Calculated properties

When a H interstitial defect (Hᵢ) in Rb₂Cd(SeO₃)₂ (R3̄m) is calculated with r2SCAN with HSE06 band edges (remark: further charges may be stable), the charge-state transition level (1+/1-) referenced to the VBM is 3.38 eV and the charge-state transition level (1+/1-) under the CBM is 2.06 eV. When Rb₂TbErSe₄ (P2/m) is calculated with r2SCAN+rVV10, the energy separation ΔE to the next valence band is 0.00 eV. When C₁₆H₁₁FeNO₅S₂ (P1̄) is calculated with r2SCAN+rVV10, the ΔE_hull is 314 meV atom⁻¹, the E_coh is 5.18 eV atom⁻¹ and the mass density is 1.71 g cm⁻³. We ran r2SCAN+U on Ba₂MnPuO₆ (Fm3̄m) and found that its first-neighbor distance r(Mn–O) is 2.09 Å, its first-neighbor distance r(Pu–O) is 2.10 Å and its first-neighbor distance r(Ba–O) is 2.96 Å. We ran a dielectric-dependent hybrid + spin-orbit coupling on the β-Al₀.₅Ga₁.₅O₃–β-AlIn₀.₅Ga₀.₅O₃ heterointerface, pseudomorphic on β-Al₀.₅Ga₁.₅O₃(010) and found that its conduction band discontinuity ΔE_c (positive if higher in β-AlIn₀.₅Ga₀.₅O₃) is -0.536 eV, its calculated energy gap of β-Al₀.₅Ga₁.₅O₃ is 5.583 eV and its calculated energy gap of β-AlIn₀.₅Ga₀.₅O₃ is 5.173 eV. We ran r²SCAN on Y3Fe7Ga2 (R-3m) and found that its electron occupation of the 4d subshell per yttrium atom is 2.3, its band center ε_4d − E_F of occupied Y states is -1.83 eV, its electron occupation of the 3d subshell per iron atom is 6.7, its band center ε_3d − E_F of occupied Fe states is -2.27 eV, its electron occupation of the 4s subshell per gallium atom is 1.2 and its band center ε_4s − E_F of occupied Ga states is -6.74 eV. We ran r²SCAN on NiPdPt (Cmcm) and found that its partial DOS of Ni 3d states at E_F per eV and Ni atom is 0.93, its partial DOS of Pd 4d states at E_F per eV and Pd atom is 0.60 and its partial DOS of Pt 5d states at E_F per eV and Pt atom is 0.61. When ZrTaN (P4/nmm) is calculated with r²SCAN, the G is 108 GPa and the Young's modulus is 279 GPa. When Cu₃Sn (Pm3̄m) is calculated with r²SCAN, the G is 46.7 GPa, the Young's modulus is 125 GPa, the Poisson's ratio is 0.33, the mass density is 9.15 g cm⁻³, the hydrostatic bulk modulus is 126 GPa and the elastic anisotropy (universal index) is 0.29. In experiments on Cu3Sn (Pmmn), the shear modulus is 46.7 GPa (ultrasonic pulse-echo) and the bulk modulus is 113.8 GPa (ultrasonic pulse-echo). In experiments on Cu3Sn (phase not stated), the Poisson's ratio is 0.299 (298 K) and the density is 8.9 g/cm³ (298 K). In experiments on Cu3Sn (ε), the Young's modulus is 133 GPa. We ran r²SCAN on MnAg4Au5 (P4/mmm) and found that its worst-axis resistivity scaling figure of merit ρ_0 × λ is 14.4 ×10⁻¹⁶ Ω m². We ran r2SCAN+rVV10 on FrGdTe₂ (R3̄m) and found that its V/N is 40 Å3/atom. We ran r²SCAN on VFeNi₂ (P4/mmm) and found that its calculated band gap E_g is 0.0 eV.